Fe2Ni2Pt3 (Cm)
functional: DFT-r2SCAN
theoretical band gap: 0.0 eV

FrPd2F5 (Imma)
functional: DFT-r2SCAN
theoretical band gap: 1.0 eV

ordered PtSe1.5S0.5 (P-3m1)
functional: DFT-HSE06
theoretical band gap: 0.3 eV

Sn2S (P63/mmc)
functional: r²SCAN-L
theoretical band gap: 0.0 eV

AlGaHf2In2Ti2 (Pmm2), 1 + 1 superlattice
functional: HSE12s+SOC
theoretical band gap: 0.0 eV

CsF3OV (Pbam)
functional: r²SCAN+U
theoretical band gap: 2.5 eV

GeTiV (I4/mmm), +0.5% uniaxial strain along [100]
functional: DFT-HSE06
theoretical band gap: 0.0 eV

Zr3GaC (Pm-3m)
functional: DFT-PBEsol
theoretical band gap: 0.0 eV

Rh3Sn4 (R-3m)
functional: SG4
theoretical band gap: 0.0 eV

BaPtSi2Sn (I4mm)
functional: DFT-HSE06
theoretical band gap: 0.0 eV

C4H14N12O2 (P2_1/c)
functional: DFT-HSE06
theoretical band gap: 3.8 eV

Bi2Rh2ScTa (Pmn2_1)
functional: DFT-HSE06
theoretical band gap: 1.1 eV

BS (P6_3/mmc)
functional: DFT-HSE06
theoretical band gap: 3.0 eV
experimental value: BS (rhombohedral (r-BS), R-3m): optical gap 3.1 eV (powder, absorption onset at 400 nm, p-type, UV-vis absorption)

PSe5Y5 (C2/m)
functional: DFT-HSE06
theoretical band gap: 0.0 eV

Nb3MoAs6 (Cm), at 3 GPa
functional: DFT-r2SCAN
theoretical band gap: 0.0 eV

rock-salt GaN (Fm-3m)
functional: HSE06+D3
theoretical band gap: 2.1 eV
experimental value: GaN (wurtzite, P63mc): band gap 3.4 eV (optical)

ordered Zr0.75Ti0.25S2 (R-3m)
functional: vdW-DF2
theoretical band gap: 0.3 eV

Zr8Cu2FeNi (P422)
functional: DFT-HSE06
theoretical band gap: 0.0 eV

Hf2O8TiZr (P-42m), +0.5% biaxial strain in the (001) plane
functional: r²SCANh
theoretical band gap: 4.8 eV

CeGeRbS4 (P2_1/m)
functional: r²SCAN+rVV10
theoretical band gap: 1.0 eV

chalcopyrite CdSiAs2 (I-42d)
functional: MS-B86bl
theoretical band gap: 1.1 eV
experimental value: band gap 1.51 eV (chalcopyrite)

B20 AlPt
functional: DFT-r2SCAN
theoretical band gap: 0.0 eV
experimental value: band gap 0 eV (a metal, no gap)

Ba2LaO6Th (P2_1/c)
functional: DFT-HSE06
theoretical band gap: 0.0 eV

SrPdO3 (Pnma)
functional: DFT-HSE06
theoretical band gap: 1.3 eV

B4MnMoV2 (Pmm2)
functional: DFT-r2SCAN
theoretical band gap: 0.0 eV

C4Mo2VW (Pmm2)
functional: LDA+SOC
theoretical band gap: 0.0 eV

beta-B2O3 (Cmc2_1)
functional: DFT-HSE06
theoretical band gap: 10.6 eV
experimental value: B2O3 (phase not stated): band gap 9.0 eV

Ge2O7Sr3 (P2_1/c)
functional: an optimally tuned hybrid with spin-orbit coupling
theoretical band gap: 6.7 eV

Br2H6N2Pb (C2/m)
functional: r²SCAN+rVV10
theoretical band gap: 3.4 eV

Mn2Sn (P6_3/mmc)
functional: DFT-r2SCAN
theoretical band gap: 0.0 eV

OsTe2, (010)-cut slab, about 13 Å thick, with S for the outermost Te
functional: DFT-HSE06
theoretical band gap: 0.0 eV

Cr3Se6Sn2 (C2/m)
functional: DFT-HSE06
theoretical band gap: 0.0 eV